Calculated properties

antifluorite Li2Te (Fm-3m), (110) surface, 11.5 Å film
functional: vdW-DF-cx
surface electron affinity (EA): 2.11 eV

GeSnSTe (R3m), (11-20) surface, 6.3 Å film
functional: DFT-LDA
surface electron affinity (EA): 4.45 eV

BiAs2SbSe3Te3, sheet
functional: GGA-PBEsol
remark: doubtful
electron affinity (EA): 4.69 eV

α-V2O5, 2D form, layer count 2
functional: r2SCAN+rVV10
surface electron affinity (EA): 6.88 eV
measured: V2O5 (Pmmn): surface electron affinity 6.46 eV

CrOCl, Sn-on-Cr substitution in a sheet, sublattice concentration 1/8
functional: PBE+U
remark: doubtful
electron affinity (EA): 4.98 eV

ordered WS1.5Te0.5 (No. 26), 2D form, layer count 2
functional: vdW-DF-C09
remark: doubtful
surface electron affinity (EA): 3.41 eV

B1 MgO, (110) surface, film 17.9 angstroms in thickness
functional: PBE0@PBE
surface electron affinity (EA): 1.90 eV
measured: MgO (rocksalt, Fm-3m): surface electron affinity 0.85 eV (300 K)

Be3ZnS2Te2 (No. 160), (11-20) surface, film 9.6 angstroms in thickness
functional: GGA-PBEsol
surface electron affinity (EA): 3.70 eV

orthorhombic Ta3N5, (001) surface, film 5.1 angstroms in thickness
functional: GGA-PBEsol
surface electron affinity (EA): 4.48 eV

hexagonal LiZnSb (No. 186), (10-10) surface, film 11.6 angstroms in thickness
functional: GGA-PBE
surface electron affinity (EA): 3.95 eV

ordered Si1.5Ge0.5C (No. 44), (100) surface, film 7.8 angstroms in thickness
functional: GGA-PBEsol
surface electron affinity (EA): 5.00 eV

zinc-blende ZnS, (110) surface, film 17.0 angstroms in thickness
functional: PBE0@PBE
surface electron affinity (EA): 3.00 eV
measured: surface electron affinity 3.8 eV ((110) face, photoemission ionisation energy minus band gap)

lautite (CuAsS), (100) surface, film 11.4 angstroms in thickness
functional: GGA-PBE
surface electron affinity (EA): 4.17 eV

Zn2AsBr, 2D form
functional: PBE+D3(BJ)
electron affinity (EA): 4.04 eV

antifluorite Li2O, (111) surface, film 15.9 angstroms in thickness
functional: PBE+D3(BJ)
surface electron affinity (EA): 0.95 eV

Zn2CdO3 (No. 36), (100) surface, film 10.2 angstroms in thickness
functional: GGA-PBE
surface electron affinity (EA): 5.36 eV